First-principles data

- schafarzikite-type zinc antimonite: GW (G0W0@r²SCAN) calculated minimum direct energy gap 4.36 eV, quasiparticle weight at the valence band maximum 0.78, quasiparticle weight at the conduction band minimum 0.81, calculated E_gap with SO coupling 4.34 eV, calculated minimum direct band gap with spin-orbit coupling 4.34 eV
- SnAu2Y5 [I4/mcm]: r2SCAN real part ε1 of the complex permittivity for 633 nm light -3.8, Im(ε) at 633 nm 13
- calcite-type indium orthoborate, B vacancy defect: r²SCAN with HSE06 band edges (remark: further charges may be stable) (2+/+) double donor level above the valence band 1.00 eV, (2+/+) double donor level below the conduction band 3.70 eV, (+/-) transition level above the valence band 2.61 eV, (+/-) transition level below the conduction band 2.09 eV, (-/2-) double acceptor level above the valence band 2.91 eV, (-/2-) double acceptor level below the conduction band 1.79 eV
- Ti3InN [Cmcm]: r2SCAN (remark: without LO-TO splitting) top zone-centre optical mode 618 1/cm
- ordered GdBeGe0.5Si0.5 [P-6m2]: r2SCAN dNN(Be–Ge) 2.26 Å, dNN(Be–Si) 2.26 Å, dNN(Gd–Be) 3.04 Å
- La3Ba, (11-20)-oriented slab, about 11 Å thick, with calcium in place of the outermost barium: r2SCAN near-Fermi-level density of states (DOS, window half-width ≈ 0.2 eV) 1.542 states/eV per atom
- Rh4Sc3P4 [Immm]: r2SCAN stiffness coefficient c44 86.0 GPa, stiffness coefficient c55 83.6 GPa, stiffness coefficient c66 82.7 GPa
- platinum(IV) sulfide (PtS2) [Pbca]: r²SCAN+rVV10 mean Bader atomic volume of platinum 20.9 Å^3, mean Bader atomic volume of sulfur 19.5 Å^3
- CaBaAsH [P6_3mc]: r²SCAN+rVV10 shifted to the HSE06 gap ordinary refractive index at 589 nm 2.67, nc(589 nm) 2.75
- GaZn5Au6 [Cmmm]: r2SCAN width of the hyperbolic frequency range 0.00 eV, mean imaginary dielectric constant ε₂ due to interband transitions at wavelengths of 800 to 2500 nm 22
- Ba2GeTe2Se2 [P2_1/m], T = 600 K: r²SCAN+rVV10 phonon thermal conductivity (κph) 0.50 W m-1 K-1, lattice thermal conductivity κ_pure of isotopically pure material 0.51 W m-1 K-1, phonon thermal conductivity κph in grains of size 100 nm 0.44 W m-1 K-1, lattice thermal diffusivity (D_lat) 0.41 mm²/s, CV 1.22 MJ/(m³ K), heat-capacity-weighted anharmonic linewidth (% of frequency) 6.6
- niobium tetrachloride (NbCl4) [C2/m]: r²SCAN+SOC (remark: The undoped crystal's own electrons and holes change the coefficient by 10 μV/K or more up to 10¹⁹ per cm³ at 900 K, and the second set's often at heavier doping and lower temperature too. Those values, of which some even have their sign reversed, hang on the gap, and on giving electrons and holes the same relaxation time. r2SCAN usually makes a gap too narrow. HSE06 gives these bands a gap of 2.02 eV; The holes are so heavy that they may hop rather than move in bands, which the calculation assumes) thermopower S (undoped, T = 900 K) -710 μV K⁻¹
- La2Pt4InSi3 [C222], Zn substituting for Si (4-fold site), 1 in 9: vdW-DF (remark: doubtful: it includes the strain energy of another functional's geometry) substitution energy -0.41 eV
- chromium titanium aluminum carbide (TiCr2AlC2) [P6_3/mmc], (0001)-oriented surface: r2SCAN non-dissociative H2 adsorption energy with the r2SCAN functional -0.67 eV
- ordered In0.875Al0.125As [F-43m]: r²SCAN+rVV10 ω_max 331 1/cm, highest long-wavelength LO phonon frequency ωLO 327 1/cm, average phonon frequency 158 1/cm, Debye characteristic temperature from the first moment of the phonon spectrum 303 K, largest frequency gap in the phonon band structure 72 1/cm, ZPE 29.3 meV/atom
- β-erbium dihydride [Fm-3m], -2% biaxial strain parallel to (110): PBEsol near-Fermi-level density of states (DOS, window half-width ≈ 0.2 eV) 2.216 states/eV per atom, average Fermi velocity 0.702 10⁵ m/s, spin polarization ratio near the Fermi energy -89.76 %, max. atomic spin moment ms 2.538 Bohr magnetons, total energy per atom referenced to zero strain 10.89 meV/atom, avg. in-plane stress (+ = tension) -4.220 GPa; vs measured: unstrained ErH2 (Fm-3m): ordered moment 2.75 μB (powder, for Er, 166Er Mössbauer hyperfine field)
- mitrofanovite Pt3Te4 [R-3m]: r²SCAN+rVV10 298 K rms displacement ⟨u_c²⟩^(1/2) of platinum atoms 0.084 Å, √⟨u_⊥c²⟩ of Pt at 298 K 0.070 Å, 298 K rms displacement ⟨u_c²⟩^(1/2) of tellurium atoms 0.087 Å, √⟨u_⊥c²⟩ of Te at 298 K 0.078 Å
- Y6Ge2As3Te [C2/m]: r²SCAN+rVV10 4d orbital population per Y atom (occupied states) 2.0, 4s orbital population per Ge atom (occupied states) 1.4, centroid of the occupied Ge 4s PDOS (EF = 0) -7.60 eV, 4p orbital population per Ge atom (occupied states) 3.2, centroid of the occupied Ge 4p PDOS (EF = 0) -1.11 eV, 4s orbital population per As atom (occupied states) 1.5
- WGa3Sc3O12 [R3], cell parameters taken from Sc3In3WO12: G0W0+BSE Eb (lowest direct exciton) 0.807 eV, energy of the first bright exciton 4.478 eV, 589 nm refractive index with excitonic contributions included 2.245
- AuAg4Ca [F-43m]: r2SCAN Ca 3d projected DOS at the Fermi level (states/eV per Ca atom) 0.33, Ag 4d projected DOS at the Fermi level (states/eV per Ag atom) 0.052, Au 5d projected DOS at the Fermi level (states/eV per Au atom) 0.038
- GaZnCuMg3Y3 [P-6]: r2SCAN width of the hyperbolic frequency range 0.00 eV, mean imaginary dielectric constant ε₂ due to interband transitions at wavelengths of 800 to 2500 nm 38
- Y2Sc3Rh2 [C2/m]: r2SCAN electric field gradient Vzz at Y 6.06 ×10²¹ V/m², asymmetry parameter of the electric field gradient at Y 0.22, electric field gradient Vzz at Rh -7.51 ×10²¹ V/m², asymmetry parameter of the electric field gradient at Rh 0.62
- Ni5Cu [P-6m2], -1.5% biaxial strain in the (0001) plane: PBEsol total energy per atom referenced to zero strain 6.325 meV/atom, avg. in-plane stress (+ = tension) -6.953 GPa
- AuSb2Xe2F12 [P-1]: r²SCAN+rVV10 total magnetic moment per atom 0.00 Bohr magnetons per atom
- Th2Ge, (101)-oriented slab, about 12 Å thick, with tin in place of the outermost germanium: HSE06 electron work function 3.32 eV
- Zn3BeSeTe3 [Pmm2]: PBEsol+SOC calculated minimum direct band gap 1.075 eV
- wurtzite-derived magnesium germanium nitride, N 1s core electrons: HSE06 core-electron binding energy (CEBE) measured from the VB top 394.18 eV
- InMgCuTe3 [Cm], electron transport: HSE06+SOC thermopower at 300 K for a doping level of 1e+18 cm⁻³ -248 μV K⁻¹, thermopower at 300 K for a doping level of 1e+19 cm⁻³ -114 μV K⁻¹, thermopower at 300 K for a doping level of 1e+20 cm⁻³ -69 μV K⁻¹
- PtRa2H6 [Cmce]: r²SCAN shifted to the HSE06 gap lowest photon energy with direct absorption coefficient α_dir ≥ 1 μm⁻¹ 3.02 eV, calculated absorption threshold measured from the band-gap energy 0.04 eV, lowest photon energy with direct absorption coefficient α_dir ≥ 10 μm⁻¹ 3.10 eV, direct-transition absorption coefficient α(589 nm) 0.00 per μm, maximum theoretical PV efficiency for a 0.5-micrometer-thick absorber (direct absorption only) 4.2 %
- ordered In0.5Ga0.5S0.75Te0.25 [P3m1]: LDA heat of formation -0.51 eV atom⁻¹
- (11-20) CaSiTeO6 surface [P312], O-terminated, with O and O beneath: r2SCAN Δz of surface O (positive away from the slab center) 0.08 Å
- ordered In0.5Al0.5Se [C2/c]: r²SCAN+SOC (remark: The undoped crystal's own electrons and holes change the coefficient by 10 μV/K or more up to 10¹⁸ per cm³ at 600 K and up to 10¹⁹ at 900 K, and the second set's often at heavier doping and lower temperature too. Those values, of which some even have their sign reversed, hang on the gap, and on giving electrons and holes the same relaxation time. r2SCAN usually makes a gap too narrow. HSE06 gives these bands a gap of 0.56 eV) smallest eigenvalue of the σ/τ tensor at zero doping and 300 K 0.00085 ×10¹⁸ per Ω m s, smallest eigenvalue of the σ/τ tensor at zero doping and 600 K 0.082 ×10¹⁸ per Ω m s, smallest eigenvalue of the σ/τ tensor at zero doping and 900 K 0.47 ×10¹⁸ per Ω m s